{"compound": "La2YAu", "space_group": "Imm2", "method": "DFT-r2SCAN", "EFG tensor eigenvalue Vzz for Y [×10²¹ V/m²]": 11.0, "η of the EFG at Y": 0.14}
{"compound": "tetragonal FeMn4Ta5", "space_group": "P4/mmm", "method": "DFT-r2SCAN", "elastic stiffness C11 [GPa]": 468, "elastic stiffness C12 [GPa]": 132, "elastic stiffness C13 [GPa]": 142, "elastic stiffness C33 [GPa]": 451, "elastic stiffness C44 [GPa]": 96.2, "elastic stiffness C66 [GPa]": 93.2}
{"compound": "tetragonal Nb2RuZr2", "space_group": "I4/mmm", "method": "DFT-r2SCAN", "unsigned quadrupole coupling constant (QCC) of Nb [MHz]": 42.1, "maximum niobium nuclear quadrupole resonance (NQR) frequency [MHz]": 7.01, "EFG tensor eigenvalue Vzz for Ru [×10²¹ V/m²]": -4.51, "η of the EFG at Ru": 0.00, "unsigned quadrupole coupling constant (QCC) of Ru [MHz]": 50.2, "maximum ruthenium nuclear quadrupole resonance (NQR) frequency [MHz]": 15.1}
{"compound": "rhombohedral MgNaScSe3", "space_group": "R3m", "method": "DFT-r2SCAN", "mass per unit volume [g/cm³]": 3.80, "E_hull (compound itself excluded from the hull) [meV/atom]": 26, "E_coh [eV atom⁻¹]": 4.10}
{"compound": "orthorhombic SnTi2W", "space_group": "Cmcm", "method": "DFT-r2SCAN", "calculated band gap [eV]": 0.0}
{"compound": "hexagonal Ba4Eu4O15PtZn3", "space_group": "P6_3mc", "method": "DFT-r2SCAN", "mean atomic volume [A^3/atom]": 15, "expt.": "volume 14.76 Å³/atom (diffraction)"}
{"compound": "rhombohedral HfTi2Zn9", "space_group": "R-3m", "method": "DFT-r2SCAN", "resistivity × MFP, worst axis [×10⁻¹⁶ Ω m²]": 25.9}
{"compound": "monoclinic Al3AsPSb", "space_group": "Cm", "method": "GW (G0W0@HSE06)", "calculated band gap [eV]": 1.7}
{"compound": "4H-SiC(0001) covered by CuZn", "method": "r2SCAN with HSE06 band edges", "remark": "this method failed its lab check", "Ec − EF at the interface [eV]": 1.60, "EF − Ev at the interface [eV]": 1.53}
{"compound": "monoclinic AlFeNa2O12Si4", "space_group": "C2", "method": "r2SCAN+U", "largest sphere-integrated spin magnetisation [Bohr magnetons]": 3.99}
{"compound": "monoclinic Br6NpSc", "space_group": "C2/m", "method": "r2SCAN+rVV10", "E above hull [meV/atom]": 79, "E_coh [eV atom⁻¹]": 4.13, "mass per unit volume [g/cm³]": 4.88, "DFT+SOC formation energy [eV atom⁻¹]": -1.841}
{"compound": "ZnS(110) covered by PtGe", "method": "DFT-r2SCAN", "areal energy density of the interface [J m⁻²]": 0.852}
{"compound": "tetragonal Ba2Si3SnZn4", "space_group": "P-4m2", "method": "DFT-r2SCAN", "reflectance (λ = 450 nm) [%]": 56, "reflectance (λ = 550 nm) [%]": 50, "reflectance (λ = 633 nm) [%]": 48, "reflectance (λ = 650 nm) [%]": 48}
{"compound": "orthorhombic As2BaMgSr", "space_group": "Cmc2_1", "system": "temp. 300 K", "method": "r2SCAN+rVV10", "third-order anharmonic force in classically sampled thermal configurations as a percent of the harmonic force": 18, "percent 4-phonon contribution to τ⁻¹ of heat-carrying phonons": 4, "coherences' conductivity κC as a percentage of total lattice thermal conductivity": 4}
{"compound": "GeTe", "space_group": "R-3m", "method": "r2SCAN+rVV10", "mass per unit volume [g/cm³]": 5.84, "E_hull (compound itself excluded from the hull) [meV/atom]": -36, "E_coh [eV atom⁻¹]": 3.35, "N(EF) [per eV per atom]": 0.03, "expt.": "GeTe (R3m): cohesive energy 589 kJ/mol (heats of formation); GeTe (rhombohedral, R3m): density 6.19 g/cm³"}
{"compound": "tetragonal AgBGaLiO4", "space_group": "I-4", "method": "DFT-PBEsol", "hole effective mass mh* harmonically averaged over directions [m_0]": 1.439}